First-principles data

PBEsol+D3(BJ) predicts that cubic U3As4 in I-43d, cubic has a DOS within ~0.4 eV of E_F of 2.110 states/eV per atom, a near-E_F spin polarization of 74.66 % and a highest spin moment of any atom of 1.714 Bohr magnetons. Experimentally, U3As4 (I-43d) has an ordered moment of 1.82 μB (for U, by neutron diffraction).
r2SCAN+rVV10 gives GeTe in Pnma a one-dimensional rms displacement of Ge atoms at 0 K of 0.051 Å and a one-dimensional rms displacement of Te atoms at 0 K of 0.043 Å.
r2SCAN predicts that monoclinic Ba5Bi2O10 in Cc, monoclinic has an occupation n_5p per Ba atom of 5.9, a centroid of the occupied Ba 5p PDOS (E_VBM = 0) of -11.00 eV, an occupation n_6s per Bi atom of 1.0, a centroid of the occupied Bi 6s PDOS (E_VBM = 0) of -8.68 eV, an occupation n_6p per Bi atom of 1.1 and a centroid of the occupied Bi 6p PDOS (E_VBM = 0) of -3.94 eV.
r2SCAN gives monoclinic Cr5Sn in C2/m, monoclinic a volume of 15.2 Å^3/atom.
r2SCAN predicts that Ba8Ni2Au in C2/m has a volume of 48.6 Å^3/atom.
r2SCAN+rVV10 predicts that GeS on SnSb2Te4 has an interlayer binding energy per unit area of 17.71 meV/Å², a van der Waals gap of 3.359 Å and a dipole-induced potential step at the interface of 0.043 eV.
r2SCAN gives MgIn12Bi3 in P4/mmm an imaginary part of the dielectric constant due to interband transitions at 3 eV of 8.8 and an imaginary part of the dielectric constant due to interband transitions at 5 eV of 1.5.
r2SCAN predicts that trigonal BaGeV2O8 in P-3, trigonal (300 K) has a 50% thermal conductivity accumulation frequency of 67 cm-1 and a 90% thermal conductivity accumulation frequency of 354 cm-1.
r2SCAN+rVV10 gives monoclinic Sr3Rh2Sb4 in C2/m, monoclinic a d_NN(Rh–Sb) of 2.61 Å, a d_NN(Sr–Rh) of 3.23 Å and a d_NN(Sr–Sb) of 3.33 Å.
r2SCAN with HSE06 band edges gives La_In in orthorhombic La3InO6 in Cmc21, orthorhombic (growth conditions giving the lowest defect formation energy) (remark: further charges may be stable) a formation energy at the VBM for charge state -1 of 4.64 eV and a formation energy at the VBM for charge state -2 of 7.90 eV.
r2SCAN+U gives MnNpBr5 in C2/c an occupation n_3d per Mn atom of 5.2, a centroid of the occupied Mn 3d PDOS (E_VBM = 0) of -3.99 eV, an occupation n_6d per Np atom of 1.7, an occupation n_5f per Np atom of 4.2, a centroid of the occupied Np 5f PDOS (E_VBM = 0) of -0.54 eV and an occupation n_4p per Br atom of 5.4.
r2SCAN+rVV10 predicts that monoclinic CaAgSn2Te4 in P2/m, monoclinic has an average Bader charge of Ag of 0.24 e, an average Bader charge of Ca of 1.43 e, an average Bader charge of Sn of 0.76 e and an average Bader charge of Te of -0.80 e.
r2SCAN gives tetragonal Ti2CrNiIr2Al2 in P-4m2, tetragonal an imaginary part of the dielectric constant due to interband transitions at 3 eV of 17 and an imaginary part of the dielectric constant due to interband transitions at 5 eV of 11.
r2SCAN gives neutral N_i in hexagonal Zr3N2S in P63/mmc, hexagonal (relative to the pure elements, supercell of 48 atoms) a ΔE_f of 1.86 eV.
r2SCAN predicts that tetragonal Li2PaPd5 in I4/mmm, tetragonal has an unscreened Drude plasma energy of 2.73 eV, an unscreened plasma energy (minimum over polarisation directions) of 2.26 eV, an energy of the lowest plasmon mode of 10.39 eV, a solar energy absorption of an opaque layer of 48 %, a luminous transmittance T_lum for a 10 nm thin film of 21 % and a hyperbolic spectral bandwidth Δ(ħω) of 0.00 eV.
r2SCAN+U shifted to the HSE06 gap gives La4V5Si4O22 in P-1 a 589 nm refractive index along an indicatrix axis inclined at 39° to b of 1.51, a refractive index at 589 nm for light polarized at 17° to a of 1.78 and an index of refraction at 589 nm almost perpendicular to the ab-plane of 2.01.
r2SCAN+U gives monoclinic Ca2V3O8 in C2/m, monoclinic a Curie temperature (Tc) of 37 K, a molecular-field ordering temperature of 79 K, a θ_CW of 78 K, a magnon bandwidth W of 74 meV, a spin wave stiffness D of 40 meV Å² and an exchange stiffness constant of 0.31 pJ/m.
SCAN predicts that PbNi2Br6 in P-31m has a m_h* (harmonic average over directions) of 2.248 m_0 and a highest spin moment of any atom of 1.564 Bohr magnetons.
r2SCAN predicts that tetragonal Cd4SeTe3 in P-4m2, tetragonal has a frequency of the lowest Γ-point optical mode (negative values denote imaginary frequencies) of 32.64 cm-1, a mean κ_lat (T = 300 K) of 4.616 W/m-K, a κ_L perpendicular to c at 300 K of 4.685 W/m-K, a c-axis κ_lat at 300 K of 4.477 W/m-K and an isotopically pure lattice thermal conductivity κ_pure at 300 K, averaged over x, y and z of 4.682 W/m-K.
r2SCAN predicts that cubic Mn3Sn in Fm-3m, cubic has a μ_0M_s of 0.60 T and a spin polarization P at the Fermi energy of -56 %.
r2SCAN gives monoclinic CuRhSe4 in P2/m, monoclinic a formation energy of -0.34 eV/atom.
r2SCAN predicts that cubic Pd3CrS4 in P-43m, cubic has a plasma energy of 2.96 eV, a r.m.s. Fermi speed of 3.37 ×10⁵ m/s and a ρ_0λ product of 19.9 ×10⁻¹⁶ Ω m².
PBEsol predicts that neutral Hf_Zn (site 2 of 2) in tetragonal Hf4CuZn3 in P4/mmm, tetragonal (32 atoms per supercell) has a DOS within ~0.4 eV of E_F of 0.828 states/eV per atom.
HSE06 predicts that the orthorhombic In2AlSb3 (010) surface in Imm2, orthorhombic (film 20.3 angstroms in thickness) has a surface electron affinity (EA) of 3.70 eV.